Calculated properties

According to r²SCAN+rVV10, tetragonal BiCu$_{3}$Se$_{4}$ (space group I-42m, No. 121) has a total magnetic moment per atom of 0.00 μ_B/atom.
According to r²SCAN+rVV10, NpP2O6F2 (space group C2/m) has a total magnetic moment per atom of 0.00 μ_B/atom.
At the optB86b-vdW level, monoclinic FePtNi$_{10}$ (space group C2/m, No. 12) shows a total magnetic moment per atom of 0.77 μ_B/atom.
At the r²SCAN+U level, orthorhombic K$_{3}$CrO$_{4}$ (space group Fmm2, No. 42) shows a total magnetic moment per atom of 0.00 μ_B/atom.
According to r²SCAN+rVV10, Y2VTe5 (space group P-1) (remark: the magnetic order is undecided) has a total magnetic moment per atom of 0.25 μ_B/atom.
At the r²SCAN level, tetragonal Mn$_{6}$RuRh (space group P4/mmm, No. 123) shows a total magnetic moment per atom of 1.04 μ_B/atom.
According to GGA-PBEsol, a (11-20)-oriented rhombohedral CrTiSiN surface (space group R3m, No. 160) (7.2 Å slab) (remark: doubtful) has a total magnetic moment per atom of 0.12 μ_B/atom.
At the r²SCAN level, cubic Ba$_{2}$OsCoO$_{6}$ (space group Fm-3m, No. 225) (remark: not the ground state; doubtful: the cell isn't fully relaxed) shows a total magnetic moment per atom of 0.49 μ_B/atom.
According to r²SCAN, monoclinic Ba$_{2}$CrNbS$_{6}$ (space group C2/m, No. 12) has a total magnetic moment per atom of 0.00 μ_B/atom.
According to r²SCAN, monoclinic Sr$_{23}$CuNb$_{4}$O$_{32}$ (space group Cm, No. 8) (remark: the magnetic order is undecided) has a total magnetic moment per atom of 0.02 μ_B/atom.
At the r²SCAN level, tetragonal MnRhGa$_{2}$ (space group P4/mmm, No. 123) shows a total magnetic moment per atom of 0.70 μ_B/atom.
At the r²SCAN level, hexagonal Ba$_{5}$SrIn$_{3}$ (space group P6$_{3}$/mcm, No. 193) shows a total magnetic moment per atom of 0.00 μ_B/atom.
According to r²SCAN, monoclinic Li$_{2}$IrTeSe$_{5}$ (space group P2$_{1}$, No. 4) has a total magnetic moment per atom of 0.00 μ_B/atom.
At the r²SCAN level, Zn3MoO5 (space group C2/m) shows a total magnetic moment per atom of 0.00 μ_B/atom.
At the r²SCAN+U level, Dy2Mn3Sb3O14 (space group C2/m) (remark: 4f moments left out; the magnetic order is undecided) shows a total magnetic moment per atom of 0.18 μ_B/atom.
According to r²SCAN+rVV10, Au2In2TeSe3 (space group C2) has a total magnetic moment per atom of 0.00 μ_B/atom.
According to r²SCAN, tetragonal MnCoSi$_{2}$ (space group P4/mmm, No. 123) has a total magnetic moment per atom of 0.04 μ_B/atom.
At the r²SCAN level, cubic PtFe$_{15}$ (space group Pm-3m, No. 221) shows a total magnetic moment per atom of 2.56 μ_B/atom.
According to r²SCAN-L, hexagonal NpAl$_{2}$ (space group P6/mmm, No. 191) has a total magnetic moment per atom of 1.21 μ_B/atom. Measurements on NpAl2 (Fd-3m) find a saturation moment per atom of 0.4033 μB (bulk magnetization).
According to r²SCAN, orthorhombic Ti$_{3}$AsNH (space group Cmcm, No. 63) has a total magnetic moment per atom of 0.00 μ_B/atom.
At the r²SCAN level, monoclinic Sr$_{2}$Ag$_{3}$RuO$_{6}$ (space group C2/m, No. 12) shows a total magnetic moment per atom of 0.00 μ_B/atom.
According to r²SCAN, cubic FeCo$_{2}$Pb (space group Fm-3m, No. 225) has a total magnetic moment per atom of 1.50 μ_B/atom.
At the r²SCAN level, La8Ge5Sb (space group I-4) shows a total magnetic moment per atom of 0.00 μ_B/atom.
According to r²SCAN, monoclinic Cs$_{3}$Mg$_{2}$CoH$_{9}$ (space group C2/m, No. 12) has a total magnetic moment per atom of 0.00 μ_B/atom.